Calculated properties

We ran r2SCAN+rVV10 on ordered LiInTe1.5Se0.5 (#5) and found that its E above hull is 5 meV/atom, its crystal binding energy relative to isolated atoms is 3.16 eV/atom, its density ρ is 4.75 g/cm³ and its formation enthalpy with spin-orbit coupling is -0.808 eV/atom.
We ran PBEsol+DMFT on VTiCN (#160) and found that its largest long-lived d-shell local moment in the paramagnetic state is 0.252 μ_B and its highest instantaneous on-site magnetic moment of the d electrons is 1.773 μ_B.
We ran r2SCAN with HSE06 band edges on Zr(Y) in KBaYSi2O7 (#14) (at the chemical potential limit most favorable to the defect) and found that its formation energy (charge +1, Fermi level at VBM) is -4.16 eV, its formation energy (charge 0, Fermi level at VBM) is 1.50 eV and its formation energy (charge -1, Fermi level at VBM) is 7.95 eV.
We ran r2SCAN meta-GGA on Y5AuGa4 (#123) and found that its unscreened Drude ħω_p is 3.32 eV, its lowest unscreened intraband plasma energy over electric-field directions is 2.17 eV, its lowest plasmon energy ħω_pl is 13.31 eV, its negative of the ratio of the real to the imaginary part of the permittivity at 633 nm is 0.14, its solar absorptivity of the opaque material is 39 % and its visible light transmittance of a 10 nm film is 19 %.
When SnGe7Pb4 (P3m1) is calculated with PET-MAD-S 1.6 (machine-learned potential) (remark: without LO-TO splitting), the highest optical phonon frequency at Γ is 256 cm^-1.
We ran r2SCAN meta-GGA on YPd2CuAl4 (#166) and found that its Vzz(Y) is 0.45 ×10²¹ V/m², its quadrupole asymmetry parameter for yttrium is 0.00, its Vzz(Cu) is -0.95 ×10²¹ V/m², its quadrupole asymmetry parameter for copper is 0.00, its absolute value of the nuclear quadrupole coupling constant of copper is 5.08 MHz and its highest Cu NQR frequency is 2.54 MHz.
When TlPO2F2 (#63) is calculated with r2SCAN+rVV10, the effective mass of electrons is 0.65 m0.
We ran HSE06 hybrid DFT on conduction-band electrons in ErAgSi (#189) and found that its max. power factor/τ (T = 300 K) is 2.3 ×10¹⁰ W/(m K² s), its max. power factor/τ (T = 600 K) is 6.2 ×10¹⁰ W/(m K² s) and its max. power factor/τ (T = 900 K) is 9.9 ×10¹⁰ W/(m K² s).
When holes in ZnSO4 (Pnma) is calculated with r2SCAN with spin–orbit coupling, the max. power factor/τ (T = 300 K) is 19 ×10¹⁰ W/(m K² s), the max. power factor/τ (T = 600 K) is 32 ×10¹⁰ W/(m K² s) and the max. power factor/τ (T = 900 K) is 36 ×10¹⁰ W/(m K² s).
When Li2SrSnBr6 (#15) is calculated with r2SCAN+rVV10, the average QTAIM atomic volume of Li is 3.9 Å3, the average QTAIM atomic volume of Sr is 19.5 Å3, the average QTAIM atomic volume of Sn is 24.3 Å3 and the average QTAIM atomic volume of Br is 43.3 Å3.
When Sr2LaIrO6 (#12) is calculated with r2SCAN meta-GGA, the mean Bader effective charge QB of Sr is 1.62 e, the mean Bader effective charge QB of La is 2.07 e, the mean Bader effective charge QB of Ir is 2.07 e and the mean Bader effective charge QB of O is -1.23 e.
We ran r2SCAN shifted to the HSE06 gap on Sr2CuReO6 (#12) and found that its refractive index in the long-wavelength limit is 3.13, its electronic dielectric constant is 9.78, its index of refraction at 589 nm is 2.00, its Δn(λ → ∞) is 0.272, its Δn(589 nm) is 0.569 and its energy at which direct absorption first reaches 1 per micrometre is 1.08 eV.
We ran r2SCAN meta-GGA on PtGaAl4 (#141) and found that its average QTAIM atomic volume of Pt is 40.4 Å3, its average QTAIM atomic volume of Ga is 31.4 Å3 and its average QTAIM atomic volume of Al is 8.4 Å3.
We ran HSE06@PBE on stishovite (SiO2) (P42/mnm) and found that its calculated energy band gap is 7.69 eV. Experimentally, it has an optical gap of 8.75 eV (single crystal, 290 K, optical absorption threshold).
When La(Ca) in Ca4SiN4 (#14) (site 4e, (x, y, z) = (0.05, 0.08, 0.38), μ limit with the lowest defect E_form) is calculated with r2SCAN with HSE06 band edges, the formation energy with the Fermi level at midgap is -0.36 eV.
When Zr6P2N (#12) is calculated with r2SCAN meta-GGA, the g(EF) is 0.54 per eV per atom.
When ZrFeCoSi2 (#119) is calculated with r2SCAN meta-GGA, the net magnetic moment μ is 0.00 Bohr magnetons per atom.
When Co3Al2B2(100) (#65) (4.4-Å-thick slab) is calculated with DFT (PBEsol), the net magnetic moment μ is 0.12 Bohr magnetons per atom.
When Ba4OSe2S (Imma) is calculated with r2SCAN+rVV10 (remark: has imaginary modes), the largest imaginary phonon frequency is -81 cm^-1, the high-frequency edge of the phonon DOS is 276 cm^-1 and the maximum longitudinal phonon frequency at the Gamma point is 276 cm^-1.
When Ca2ZnNAs (P21/m) is calculated with DFT (PBEsol), the effective mass of electrons is 0.68 m0.
We ran r2SCAN+rVV10 on CsInSe2 (#15) and found that its minimum indium–selenium bond distance d_min is 2.58 Å and its minimum cesium–selenium bond distance d_min is 3.59 Å.
We ran r2SCAN meta-GGA on Bi4GeS7 (#8) and found that its n for E ∥ (θ = 13° from z, φ = 0° from x) is 3.351, its n for E ∥ (θ = 77° from z, φ = 180° from x) is 3.835 and its nb is 4.062.
We ran GLLB-SC on AlSiP (P3m1) (-4.5% uniaxial strain along [0001]) and found that its calculated energy band gap is 1.34 eV.
When melt-quenched amorphous Ga0.27Ge0.38Se0.35 is calculated with r2SCAN with HSE06's shift (remark: a learned potential made the glass; this method failed a lab check: Tauc gap, between like materials), the calculated band gap energy by the Tauc method is 1.028 eV.